Calculated properties

crystal	space group	case	functional	result	experiment
(01-12)-oriented Ag6SnF12 surface	R-3	-	r²SCAN	E_vac − E_F 6.47 eV	-
AuAl2TiS5	Pm	-	r²SCAN+rVV10	largest site-resolved magnetic moment 0.76 μ_B; μ_0M_s 0.00 T; abs(P(E_F)) 0.00 %; energy advantage of parallel spin alignment over the best alternative arrangement -7 meV per magnetic atom	-
Ni7Pd9	I4/mmm	-	PBEsol+DMFT	maximum dynamically screened moment of a d shell in the paramagnetic state 0.710 μ_B; largest instantaneous d-shell magnetic moment 1.061 μ_B	-
CsLiS	P4/nmm	-	G0W0@r²SCAN	minimum direct G0W0 band gap (r2SCAN starting point) 4.49 eV; r2SCAN-based G0W0 direct–fundamental gap difference 0.00 eV	-
La2CoFeO6	R-3	at 300 K	r²SCAN+U	lattice contribution to the thermal conductivity parallel to a 3.1 W/(m K); κ_L along b 3.1 W/(m K); κ_L along c 3.6 W/(m K)	-
Nb3Fe8Ir	P3m1	-	r²SCAN	elastic constant C11 313 GPa; elastic constant C12 126 GPa; elastic constant C13 102 GPa; elastic constant C33 292 GPa; elastic constant C44 69.2 GPa; elastic constant C14 -5.3 GPa	-
AlSiTe	R-3m	-	HSE06 with spin–orbit coupling	undoped electrical conductivity over relaxation time along the a axis at 900 K 0.0010 ×10¹⁸ per Ω m s; conductivity-to-relaxation-time ratio (undoped, c direction, 900 K) 0.0023 ×10¹⁸ per Ω m s	-
KTaO3	Pm-3m	-0.5% biaxial strain in the (110) plane	HSE	V/N 12.6 Å^3/atom	unstrained KTaO3 (Pm-3m): volume = 12.69 Å³/atom (298 K, diffraction)